AlB2-type UB2: calculated and measured properties

### Young's modulus
| source | value | notes |
|---|---|---|
| PBEsol | 514 GPa | calculated |
| r²SCAN | 476 GPa | calculated |
| lab | 316.3 GPa | polycrystal, resonant ultrasound |

### Bulk modulus
| source | value | notes |
|---|---|---|
| r²SCAN | 205 GPa | calculated |
| PBEsol | 225 GPa | calculated |
| lab | 216 GPa | - |

### Density
| source | value | notes |
|---|---|---|
| PBE | 13.02 g/cm³ | calculated |
| r²SCAN | 12.9 g/cm³ | calculated |
| PBEsol | 13.4 g/cm³ | calculated |
| lab | 12.7 g/cm³ | 298 K |